Values from experiment

When Eu2O3 (Ia-3, 80 atoms per cell, diffraction) is measured, the cell volume V is 1280 Å³. When KMgF3 (perovskite, Pm-3m, Z = 1) is measured, the cell volume V is 63 Å³. Researchers measured LaCuO3 (trigonal, R-3c, hexagonal axes, 30 atoms per cell) and found that its cell volume V is 346 Å³. Researchers measured Ga3Co (P42/mnm, Z = 4, diffraction) and found that its cell volume V is 245 Å³. Researchers measured CeMg2 (MgCu2 type, Fd-3m, Z = 8) and found that its cell volume V is 661 Å³. When C9H6F3NOS (P21, 42 atoms per cell, 293 K, diffraction) is measured, the cell volume V is 495 Å³. When MgH4C5N2O5 (P21, Z = 2, 293 K, diffraction) is measured, the cell volume V is 342 Å³. Researchers measured HfPt3 (P63/mmc, 16 atoms per cell, diffraction) and found that its cell volume V is 253 Å³. When ZnAl2Se4 (spinel, Fd-3m, 56 atoms per cell, metastable high-pressure phase) is measured, the cell volume V is 1190 Å³. Researchers measured MgO (NaCl type, Fm-3m, Z = 4, 273 K, regression of lattice parameter data, value at 0 C) and found that its cell volume V is 75 Å³. Researchers measured Ba10Al3Ge7 (P63/mcm, 40 atoms per cell, diffraction) and found that its cell volume V is 1360 Å³. Researchers measured Bi2Pd (I4/mmm, Z = 2, diffraction) and found that its cell volume V is 147 Å³. When LiScF4 (I41/a, 24 atoms per cell, powder X-ray diffraction) is measured, the cell volume V is 250 Å³. When Ca2Al2SiO7 (gehlenite, P-421m, Z = 2) is measured, the cell volume V is 303 Å³. When SrIrO3 (orthorhombic perovskite, Pnma, Z = 4, Pnma setting, literature) is measured, the cell volume V is 246 Å³. Researchers measured K2MoCl6 (Fm-3m, Z = 4, diffraction) and found that its cell volume V is 956 Å³. Researchers measured Co (hcp, P63/mmc, 2 atoms per cell) and found that its cell volume V is 22 Å³. When Dy2Al6Si4Au (R-3m, hexagonal axes, Z = 3, 293 K, diffraction) is measured, the cell volume V is 765 Å³. Researchers measured BaTiO3 (cubic, Pm-3m, 5 atoms per cell, cubic phase, stable above 130 C) and found that its cell volume V is 64 Å³. When KMnF3 (I4/mcm, 20 atoms per cell, 140 K, high-resolution time-of-flight neutron powder diffraction) is measured, the cell volume V is 292 Å³. When BaAg2Te2 (Pnma, Z = 4) is measured, the cell volume V is 593 Å³. When LaPb3 (L1_2, Pm-3m, 4 atoms per cell) is measured, the cell volume V is 118 Å³. Researchers measured CuO (C2/c, Z = 4, diffraction) and found that its cell volume V is 80 Å³. When TaS2 (P-3m1, 3 atoms per cell, powder XRD) is measured, the cell volume V is 58 Å³. When TiS2 (1T, P-3m1, 3 atoms per cell) is measured, the cell volume V is 57 Å³. Researchers measured NiH6C5N2O6 (P-1, 40 atoms per cell, 100 K, diffraction) and found that its cell volume V is 380 Å³. Researchers measured Hg2F2 (calomel type (D3_1), I4/mmm, 8 atoms per cell) and found that its cell volume V is 146 Å³. Researchers measured Sc2CrB6 (Pbam, 36 atoms per cell, diffraction) and found that its cell volume V is 321 Å³. Researchers measured BaAlF5 (P21/c, Z = 8, diffraction) and found that its cell volume V is 761 Å³. When CaLaGaO4 (Pna21, 28 atoms per cell, diffraction) is measured, the cell volume V is 434 Å³. When PuSi2 (I41/amd, Z = 4, diffraction) is measured, the cell volume V is 216 Å³. When SrF2 (Fm-3m, 12 atoms per cell, 298 K) is measured, the cell volume V is 195 Å³.